{"compound": "cubic ordered In0.25Al0.75As(100)", "space_group": "#215", "system": "top layer Al (out of InAl), then 2 As, from the bulk band edges", "method": "DFT (r2SCAN)", "E_vac − E_CBM [eV]": 4.09}
{"compound": "InSbS4", "space_group": "P2/m", "method": "r2SCAN+rVV10", "E_hull [meV atom⁻¹]": 66, "energy of cohesion [eV/atom]": 3.36, "mass per unit volume [g/cm³]": 4.38, "formation energy per atom including spin-orbit coupling [eV/atom]": -0.393}
{"compound": "orthorhombic CaZnGeO4", "space_group": "#63", "method": "DFT (r2SCAN)", "1D u_rms(Ca) at 298 K [Å]": 0.081, "1D u_rms(Zn) at 298 K [Å]": 0.095, "1D u_rms(Ge) at 298 K [Å]": 0.072, "1D u_rms(O) at 298 K [Å]": 0.089}
{"compound": "orthorhombic NbAgCo2Ni2", "space_group": "#44", "method": "DFT (PBEsol)", "incompressibility [GPa]": 222}
{"compound": "GeSi2", "space_group": "P-3m1", "method": "MACE-MPA-0 (machine-learned potential)", "V/N [Å3/atom]": 21.3}
{"compound": "orthorhombic Ta3V2Mo3(010)", "space_group": "#71", "system": "11.2 Å slab", "method": "r2SCAN+SOC", "DOS within ~0.2 eV of EF [states/eV per atom]": 0.913}
{"compound": "rhombohedral scandium carbodiimide (Sc2(CN2)3)", "space_group": "#167", "system": "Vac_N", "method": "r2SCAN with HSE06 band edges", "remark": "further charges may be stable", "zero-phonon line for hole capture in charge state 0 [eV]": 3.52, "structural relaxation energy after a defect of charge 0 captures a hole [eV]": 0.74, "average phonon energy for hole capture in charge state 0 [meV]": 100, "classical barrier for nonradiative hole capture in charge state 0 [eV]": 2.63, "luminescence peak if a centre of charge 0 captures a hole radiatively [eV]": 2.78, "free-to-bound emission linewidth at 300 K (hole capture in charge state 0) [eV]": 0.65}
{"compound": "In2Te5", "space_group": "C2/m", "method": "DFT (PBEsol)", "V/N [Å3/atom]": 30.7, "observed": "In2Te5 (C2/c): volume = 35.19 Å³/atom (diffraction)"}
{"compound": "rhombohedral SrZnAsI", "space_group": "#166", "system": "with the lattice vectors of CaZnAsI", "method": "HSE06+D3", "computed energy gap [eV]": 1.51}
{"compound": "hexagonal BN(0001) grown on trigonal La2O3(0001), coincidence cell 2", "method": "r2SCAN+rVV10", "work of separation per unit area [J/m^2]": 0.542, "minimum interfacial distance [Å]": 1.49, "dipole potential step across the interface [eV]": 0.837}
{"compound": "orthorhombic Y3ZnN", "space_group": "#62", "method": "DFT (r2SCAN)", "absorption cross section per particle volume (C_abs/V) for a small sphere immersed in water, 400 to 700 nm [μm²/μm³]": 16, "absorption cross section per particle volume (C_abs/V) for a small sphere immersed in water, 700 to 1350 nm [μm²/μm³]": 5.5}
{"compound": "K2S2O7", "space_group": "C2/c", "method": "DFT (r2SCAN)", "E_hull [meV atom⁻¹]": 0.0, "energy of cohesion [eV/atom]": 4.31, "mass per unit volume [g/cm³]": 2.58, "observed": "density = 2.512 g/cm³ (298 K)"}
{"compound": "orthorhombic ordered In0.25Al0.75Sb0.5As0.5", "space_group": "#38", "method": "DFT (r2SCAN)", "hole conductivity effective mass (directional harmonic mean) [m0]": 0.170}
{"compound": "cubic Ce6Mg23C", "space_group": "#225", "method": "DFT (r2SCAN)", "fractional change in magnetic moment per fractional change in volume": 0.73, "bulk modulus of elasticity [GPa]": 38.6}
{"compound": "tetragonal YIn2As3", "space_group": "#139", "method": "SevenNet-l3i5 (machine-learned potential)", "VRH shear modulus G [GPa]": 19.50, "aggregate Young's modulus Y (VRH) [GPa]": 52.72, "elastic stiffness coefficient c11 [GPa]": 92.81, "elastic stiffness coefficient c12 [GPa]": 50.65, "elastic stiffness coefficient c13 [GPa]": 37.25, "elastic stiffness coefficient c33 [GPa]": 97.51}
{"compound": "olivine magnesium orthosilicate", "method": "revPBE+D3", "shear modulus (isotropic average) [GPa]": 80.2, "isotropic modulus of elasticity E [GPa]": 198, "isotropic Poisson ratio ν": 0.237, "elastic stiffness coefficient c11 [GPa]": 195, "elastic stiffness coefficient c12 [GPa]": 70.4, "elastic stiffness coefficient c13 [GPa]": 67.1, "observed": "shear modulus = 81.3 GPa (olivine, 300 K), Young's modulus = 201 GPa (orthorhombic, polycrystal, 293 K, isotropic average from single-crystal data), Poisson's ratio = 0.241 (295 K, Voigt-Reuss-Hill average of measured elastic constants)"}